## Au$_5$AsS$_4$ in No. 2
r²SCAN results
unit-cell edge length a: 3.839 Å
b: 7.383 Å
unit-cell parameter c: 7.720 Å
density: 9.591 g/cm^3
average nearest-neighbour interatomic distance: 2.345 Å

## Si$_3$C in No. 146, C-site N (site 3 of 3), 1/12 substitution
r²SCAN results
unit-cell edge length a: 5.945 Å
unit-cell parameter c: 17.48 Å
average nearest-neighbor distance at the doped site: 1.745 Å
relative variation of the volume per atom: 1.146 %

## InGaO$_3$ II
BLYP results
unit-cell edge length a: 3.394 Å
unit-cell parameter c: 12.354 Å
experiment: a = 3.31, c = 12.039 Å (database record of J. Inorg. Nucl. Chem. 30)

## ZrIr$_2$Au in No. 123, +2% uniaxial deformation along [001]
r²SCAN results
unit-cell edge length a: 4.067 Å
unit-cell parameter c: 3.946 Å
density: 17.11 g/cm^3
average nearest-neighbour interatomic distance: 2.833 Å
shortest Ir–neighbor distance in the first coordination shell: 2.833 Å
maximum first-shell Ir–neighbour separation r$_{max}$: 2.876 Å